The first ionization energy is 687 kJ/mol for Tc, 728 kJ/mol for Ta, 590 kJ/mol for Ca and 941 kJ/mol for Se.